Computed values

compound  symmetry  measured  functional  result
V2CAs  P63/mmc  Sommerfeld coefficient = 11.68 mJ/(mol K²) (MAX phase, low-temperature heat capacity)  r2SCAN  SC gap 0.29 meV; relative spread of SC gap values 51 %; λ_L 59 nm; coherence length 170 nm; renormalized Sommerfeld coefficient γ_0(1 + λ_ep) 8.6 mJ/(K² mol of formula units); electronic density of states N(E_F) for both spin directions 0.62 per eV per atom
fluorite-type Ga₂Au  -  Sommerfeld coefficient = 2.7 mJ/(mol K²) (CaF2 type, low-temperature calorimetry)  PBEsol+SOC  SC gap 0.10 meV; λ_L 34 nm; coherence length 1500 nm; renormalized Sommerfeld coefficient γ_0(1 + λ_ep) 3.3 mJ/(K² mol of formula units); electronic density of states N(E_F) for both spin directions 0.31 per eV per atom; intraband plasma frequency Ω_p 7.2 eV
hexagonal TaSi₂  -  Sommerfeld coefficient = 3.21 mJ/(mol K²) (low-temperature specific heat), plasma energy = 2.7 eV (optical)  r2SCAN  SC gap 0.041 meV; λ_L 63 nm; coherence length 1800 nm; renormalized Sommerfeld coefficient γ_0(1 + λ_ep) 2.9 mJ/(K² mol of formula units); electronic density of states N(E_F) for both spin directions 0.30 per eV per atom; intraband plasma frequency Ω_p 3.7 eV
hcp Re  P63/mmc  Sommerfeld coefficient = 2.35 mJ/(mol K²) (hcp)  r2SCAN  SC gap 0.99 meV; relative spread of SC gap values 62 %; λ_L 35 nm; coherence length 80 nm; renormalized Sommerfeld coefficient γ_0(1 + λ_ep) 3.0 mJ/(K² mol of formula units); electronic density of states N(E_F) for both spin directions 0.70 per eV per atom
Ir3Ge7-type Mo₃Sb₇  -  Sommerfeld coefficient = 31.8 mJ/(mol K²) (in the slightly tetragonal phase below 53 K, from 2.8 to 7.7 K, by heat capacity, on a single crystal)  r2SCAN  SC gap 1.8 meV; relative spread of SC gap values 25 %; λ_L 120 nm; coherence length 12 nm; renormalized Sommerfeld coefficient γ_0(1 + λ_ep) 45 mJ/(K² mol of formula units); electronic density of states N(E_F) for both spin directions 0.86 per eV per atom
CuRh2Se4  Fd-3m  Sommerfeld coefficient = 21.07 mJ/(mol K²) (at up to 6 K, from the heat capacity, on a polycrystal)  r2SCAN  SC gap 0.87 meV; relative spread of SC gap values 3.6 %; λ_L 140 nm; coherence length 24 nm; renormalized Sommerfeld coefficient γ_0(1 + λ_ep) 26 mJ/(K² mol of formula units); electronic density of states N(E_F) for both spin directions 0.86 per eV per atom
monoclinic CaSb₂  P2₁/m, #11  Sommerfeld coefficient = 1.779 mJ/(mol K²) (from 0.55 to 4 K, by heat capacity, on a single crystal)  r2SCAN  SC gap 0.16 meV; relative spread of SC gap values 140 %; λ_L 130 nm; coherence length 420 nm; renormalized Sommerfeld coefficient γ_0(1 + λ_ep) 1.8 mJ/(K² mol of formula units); electronic density of states N(E_F) for both spin directions 0.17 per eV per atom
tetragonal Pd₂CaAs₂  I4/mmm, #139  Sommerfeld coefficient = 6.5 mJ/(mol K²) (from 0.45 to 4.5 K, from the normal-state heat capacity, on a single crystal)  r2SCAN  SC gap 0.18 meV; relative spread of SC gap values 66 %; λ_L 50 nm; coherence length 510 nm; renormalized Sommerfeld coefficient γ_0(1 + λ_ep) 6.6 mJ/(K² mol of formula units); electronic density of states N(E_F) for both spin directions 0.35 per eV per atom
YNi2B2C  I4/mmm  Sommerfeld coefficient = 19.74 mJ/(mol K²) (single crystal, normal state, from 8 T data, relaxation calorimetry)  r2SCAN  SC gap 1.4 meV; relative spread of SC gap values 120 %; λ_L 55 nm; coherence length 34 nm; renormalized Sommerfeld coefficient γ_0(1 + λ_ep) 16 mJ/(K² mol of formula units); electronic density of states N(E_F) for both spin directions 0.64 per eV per atom
antiperovskite Pt₃SrP  -  Sommerfeld coefficient = 12.7 mJ/(mol K²) (polycrystal, specific heat)  PBEsol+SOC  SC gap 1.2 meV; relative spread of SC gap values 81 %; λ_L 86 nm; coherence length 32 nm; renormalized Sommerfeld coefficient γ_0(1 + λ_ep) 12 mJ/(K² mol of formula units); electronic density of states N(E_F) for both spin directions 0.45 per eV per atom